First-principles data

Compound; Space group; Functional; Result; experimental value
hexagonal HfPtAl; P-62m, hexagonal; DFT-r2SCAN; "shear modulus 50 GPa; Young's modulus 137 GPa"; -
orthorhombic Ti2NbGa; Cmcm, orthorhombic; DFT-r2SCAN; "shear modulus 64.2 GPa; Young's modulus 167 GPa; Poisson ratio 0.30; density 6.55 g/cm³; hydrostatic bulk modulus 138 GPa; universal anisotropy index 0.09"; -
orthorhombic CaIn5; Cmmm, orthorhombic; DFT-r2SCAN; "shear modulus 11.8 GPa; Young's modulus 32.4 GPa; Poisson ratio 0.37; density 6.52 g/cm³; hydrostatic bulk modulus 41.8 GPa; universal anisotropy index 2.0"; -
monoclinic RbAlP; C2/m, monoclinic; r2SCAN+rVV10; "shear modulus 24 GPa; Young's modulus 58 GPa"; -
rhombohedral AgBi3; R-3m, rhombohedral; r2SCAN+rVV10; "shear modulus 18 GPa; Young's modulus 49 GPa"; -
hexagonal VIrGa; P-62m, hexagonal; DFT-r2SCAN; "shear modulus 95.4 GPa; Young's modulus 248 GPa; Poisson ratio 0.30; density 12.3 g/cm³; hydrostatic bulk modulus 206 GPa; universal anisotropy index 0.33"; -
trigonal BiIn3Te2; P-3m1, trigonal; r2SCAN+rVV10; "shear modulus 21 GPa; Young's modulus 55 GPa"; -
SrCa3O4; Pm-3m; DFT-r2SCAN; "shear modulus 74.3 GPa; Young's modulus 182 GPa; Poisson ratio 0.22; density 3.83 g/cm³; hydrostatic bulk modulus 110 GPa; universal anisotropy index 0.02"; -
LaCoSi; P4/nmm; DFT-r2SCAN; "shear modulus 35 GPa; Young's modulus 85 GPa"; -
rhombohedral Dy3S2; R-3m, rhombohedral; DFT-r2SCAN; "shear modulus 47 GPa; Young's modulus 117 GPa"; -
rock-salt AmO; -; DFT-r2SCAN; "shear modulus 60 GPa; Young's modulus 154 GPa"; -
PbSnO4; Cmmm; DFT-r2SCAN; "shear modulus 71 GPa; Young's modulus 188 GPa"; -
BaSrLuBiO6; Pc; DFT-r2SCAN; "shear modulus 71 GPa; Young's modulus 180 GPa"; -
trigonal V10Si6N; P-31m, trigonal; DFT-r2SCAN; "shear modulus 142 GPa; Young's modulus 349 GPa; Poisson ratio 0.23; density 5.51 g/cm³; hydrostatic bulk modulus 214 GPa; universal anisotropy index 0.02"; -
trigonal PdCuAl3; P3m1, trigonal; DFT-r2SCAN; "shear modulus 77.5 GPa; Young's modulus 193 GPa; Poisson ratio 0.25; density 5.45 g/cm³; hydrostatic bulk modulus 128 GPa; universal anisotropy index 0.17"; -
tetragonal Pr3Si6N11; P4bm, tetragonal; DFT-r2SCAN; "shear modulus 108 GPa; Young's modulus 266 GPa; Poisson ratio 0.23; density 4.96 g/cm³; hydrostatic bulk modulus 162 GPa; universal anisotropy index 0.20"; -
wurtzite BAs; P63mc; DFT-r2SCAN; "shear modulus 139 GPa; Young's modulus 314 GPa; Poisson ratio 0.13; density 5.21 g/cm³; hydrostatic bulk modulus 141 GPa; universal anisotropy index 0.14"; "BAs (cubic, F-43m): Young's modulus = 388 GPa (single crystal), Poisson's ratio = 0.22, bulk modulus = 148 GPa; BAs (zinc blende, F-43m): shear modulus = 128 GPa (single crystal, from measured elastic constants); BAs (zincblende, F-43m): density = 5.22 g/cm³ (300 K)"
hexagonal LaPt4Zn; P-6m2, hexagonal; DFT-r2SCAN; "shear modulus 51.4 GPa; Young's modulus 140 GPa; Poisson ratio 0.36; density 14.8 g/cm³; hydrostatic bulk modulus 172 GPa; universal anisotropy index 0.99"; -
Mg6CrVO8; P4/mmm; r2SCAN+U; "shear modulus 113 GPa; Young's modulus 279 GPa; Poisson ratio 0.23; density 4.07 g/cm³; universal anisotropy index 0.10"; -
tetragonal HfZr3Rh2; P4mm, tetragonal; DFT-r2SCAN; "shear modulus 55.9 GPa; Young's modulus 149 GPa; Poisson ratio 0.33; density 9.54 g/cm³; hydrostatic bulk modulus 144 GPa; universal anisotropy index 0.13"; -
monoclinic Ca8Pt2Ag; Cm, monoclinic; DFT-r2SCAN; "shear modulus 10.2 GPa; Young's modulus 27.4 GPa; Poisson ratio 0.34; density 4.01 g/cm³; hydrostatic bulk modulus 27.7 GPa"; -
tetragonal FePd2Au2; I4/mmm, tetragonal; DFT-r2SCAN; "shear modulus 40.2 GPa; Young's modulus 112 GPa; Poisson ratio 0.39; density 14.1 g/cm³; hydrostatic bulk modulus 165 GPa; universal anisotropy index 1.2"; -
tetragonal CuGa2AsS2; I-4m2, tetragonal; r2SCAN+rVV10; "shear modulus 41 GPa; Young's modulus 105 GPa"; -
hexagonal TmZr2Te3; P-62m, hexagonal; r2SCAN+rVV10; "shear modulus 60 GPa; Young's modulus 147 GPa"; -